r2SCAN+rVV10 gives a cubic TiN(100)/cubic RbBr(100) junction a shortest distance across the interface of 3.28 Å and an interfacial dipole of 0.660 eV.
HSE06 hybrid DFT gives the ordered Hf0.5Zr0.5O2 (001) surface (I41/a, no. 88) (top layer 2 O, then HfZr, from the bulk band edges) a surface EA of 3.01 eV.
r2SCAN+rVV10 gives NaTlRuCl6 (C2, no. 5) a CBM effective mass of 39.00 mₑ.
HSE06 hybrid DFT predicts that hafnium-site calcium neighboring hafnium-site lutetium in monoclinic hafnia (P21/c, no. 14) (remark: the host may rearrange around Ca_Hf–Lu_Hf(+2); the host may rearrange around Ca_Hf(0)) has an association energy (energy cost of separating the pair) for (Ca_Hf–Lu_Hf) (q = +2) from Ca_Hf (q = 0) + Lu_Hf (q = +1) + h⁺ of 1.02 eV.
r2SCAN meta-GGA gives LiZrRuSb (F-43m) a nearest-neighbour bond length d(Li–Sb) of 2.78 Å, a nearest-neighbour bond length d(Li–Zr) of 2.78 Å and a nearest-neighbour bond length d(Zr–Ru) of 2.78 Å.
r2SCAN meta-GGA predicts that PbSnTe2 (R3m, no. 160) (+2.4% [1-100] uniaxial strain, lateral dimensions fixed) (remark: without LO-TO splitting) has a highest optical phonon frequency at Γ of 136 cm-1. In experiments on unstrained Pb0.5Sn0.5Te (alloy, cubic rocksalt, Fm-3m), the highest zone-centre phonon is 29.04 cm⁻¹ (5 K, inelastic neutron scattering).
r2SCAN meta-GGA gives Tl4MnPu3O12 (Im-3m, no. 229) a theoretical E_gap with SO coupling of 0.17 eV.
r2SCAN + SOC predicts that C10H16N4Se3 (P21, no. 4) has a spin splitting ΔEVB of 11 meV, a linear-in-k valence-band spin-splitting parameter of 0.14 eV Å and a spin-orbit-induced spin splitting in the conduction band of 0.00 meV.
HSE06 + SOC gives hole transport in Sc2VO4(AsO4) (I-4m2, no. 119) a Seebeck coefficient α for a doping density of 1e+18/cm³ at 600 K of 772 μV K⁻¹, a Seebeck coefficient α for a doping density of 1e+19/cm³ at 600 K of 574 μV K⁻¹, a Seebeck coefficient α for a doping density of 1e+20/cm³ at 600 K of 378 μV K⁻¹ and a Seebeck coefficient α for a doping density of 1e+21/cm³ at 600 K of 197 μV K⁻¹.
r2SCAN meta-GGA predicts that Sc3HfZr2N6 (C2/m, no. 12) has a C44 of 181 GPa, a C55 of 180 GPa, a C66 of 180 GPa, a C15 of -8.9 GPa, a C25 of 9.6 GPa and a C35 of 1.0 GPa.
r2SCAN meta-GGA gives InSbO3 (R3m, no. 160) an energy separation between the two highest valence bands of 0.26 eV.
r2SCAN+U predicts that MnAs2O7 (P21, no. 4) has a bulk elastic modulus of 66 GPa.
r2SCAN meta-GGA predicts that Co2Al3 (I4/mmm, no. 139) has an average QTAIM charge of Co of -2.43 e and an average QTAIM charge of Al of 1.62 e.
r2SCAN meta-GGA predicts that Sr4IrZn (C2/c, no. 15) has a zz component of the Zn electric-field-gradient tensor in its principal axis system of 0.90 ×10²¹ V/m², a ηQ(Zn) of 0.59, a magnitude of the Zn quadrupole coupling constant of 2.65 MHz and a highest-frequency Zn NQR line of 0.749 MHz.
r2SCAN meta-GGA gives PdCuZn6 (C2/m, no. 12) a Pd 4d partial density of states at the Fermi level per eV per Pd atom of 0.13, a Cu 3d partial density of states at the Fermi level per eV per Cu atom of 0.062 and a Zn 3d partial density of states at the Fermi level per eV per Zn atom of 0.005.
Eliashberg theory (on r2SCAN's linear response, with PBEsol's spin-orbit correction) gives Hf4C3N (R-3m, no. 166) a Sommerfeld coefficient γ (r2SCAN, SOC-corrected where applicable) of 3.53 mJ/(mol K²), an anisotropic Migdal–Eliashberg critical temperature Tc (r²SCAN, SOC-corrected where applicable) of 0.0 K, a total EPC strength of 0.30, an isotropic Eliashberg Tc (r2SCAN, SOC-corrected where applicable) of 0.0 K, a product λ⟨ω²⟩ of EPC constant and mean square phonon frequency in r2SCAN, with any SOC correction of 814 meV² and an ωln of 36.5 meV.